Within r2SCAN meta-GGA, alpha-thallium metal (non-spin-polarized) is found to have a modulus of elasticity in shear of 5.8 GPa and a Young's modulus of elasticity of 16.5 GPa. In the lab, Tl (P63/mmc) shows a Young's modulus of 8.27 GPa. In the lab, Tl (hexagonal, P63/mmc) shows a shear modulus of 2.8 GPa.
Within r2SCAN meta-GGA, Mg<sub>2</sub>Pd<sub>5</sub>Y (I4/mmm, tetragonal) is found to have a modulus of elasticity in shear of 50 GPa and a Young's modulus of elasticity of 133 GPa.
LaPRh<sub>2</sub> (Cmcm, orthorhombic) was studied in r2SCAN meta-GGA, where its modulus of elasticity in shear equals 55.7 GPa, its Young's modulus of elasticity equals 148 GPa, its Poisson's ratio σ equals 0.33, its mass density equals 8.52 g/cm^3, its bulk modulus equals 142 GPa and its universal elastic anisotropy index equals 0.38.
Within r2SCAN meta-GGA, ordered SrHf<sub>0.75</sub>Zr<sub>0.25</sub>O<sub>3</sub> (P-1, triclinic) is found to have a modulus of elasticity in shear of 94.8 GPa, a Young's modulus of elasticity of 239 GPa, a Poisson's ratio σ of 0.26, a mass density of 7.08 g/cm^3, a bulk modulus of 165 GPa and a universal elastic anisotropy index of 0.03.
LuPdSn (P-62m) was studied in r2SCAN meta-GGA, where its modulus of elasticity in shear equals 27.6 GPa, its Young's modulus of elasticity equals 76.2 GPa, its Poisson's ratio σ equals 0.38, its mass density equals 10.6 g/cm^3, its bulk modulus equals 100 GPa and its universal elastic anisotropy index equals 25.
Within r2SCAN meta-GGA, chromium mononitride (P-6m2, hexagonal) is found to have a modulus of elasticity in shear of 192 GPa, a Young's modulus of elasticity of 451 GPa, a Poisson's ratio σ of 0.17, a mass density of 6.46 g/cm^3, a bulk modulus of 224 GPa and a universal elastic anisotropy index of 0.45. When CrN (Fm-3m) is measured, the Young's modulus is 400 GPa (298 K) and the Poisson's ratio is 0.22 (film). When CrN (Pnma) is measured, the bulk modulus is 243 GPa (zero-pressure modulus from compression). When CrN (cubic, Fm-3m) is measured, the density is 6.14 g/cm³ (theoretical).
Ca<sub>2</sub>FeO<sub>6</sub>Pt (P2<sub>1</sub>/c, monoclinic) was studied in r2SCAN+U, where its modulus of elasticity in shear equals 74.7 GPa, its Young's modulus of elasticity equals 196 GPa, its Poisson's ratio σ equals 0.31, its mass density equals 6.23 g/cm^3, its bulk modulus equals 172 GPa and its universal elastic anisotropy index equals 0.13.
delafossite CuCoO2 (R-3m) was studied in r2SCAN meta-GGA, where its modulus of elasticity in shear equals 78 GPa and its Young's modulus of elasticity equals 207 GPa.
MnRu<sub>5</sub>Ti<sub>6</sub> (Immm, orthorhombic) was studied in r2SCAN meta-GGA, where its modulus of elasticity in shear equals 113 GPa and its Young's modulus of elasticity equals 290 GPa.
Nb<sub>3</sub>O<sub>24</sub>P<sub>6</sub>Rh (R3, rhombohedral) was studied in r2SCAN meta-GGA, where its modulus of elasticity in shear equals 43.5 GPa, its Young's modulus of elasticity equals 106 GPa, its Poisson's ratio σ equals 0.21, its mass density equals 3.34 g/cm^3, its bulk modulus equals 60.7 GPa and its universal elastic anisotropy index equals 1.1.
Within r2SCAN meta-GGA, CuKS<sub>3</sub>Zr (Cmcm, orthorhombic) is found to have a modulus of elasticity in shear of 27.6 GPa, a Young's modulus of elasticity of 68.4 GPa, a Poisson's ratio σ of 0.24, a mass density of 3.71 g/cm^3, a bulk modulus of 39.3 GPa and a universal elastic anisotropy index of 2.4.
Within r2SCAN meta-GGA, GaN<sub>4</sub>PSi (R3, rhombohedral) is found to have a modulus of elasticity in shear of 113 GPa and a Young's modulus of elasticity of 292 GPa.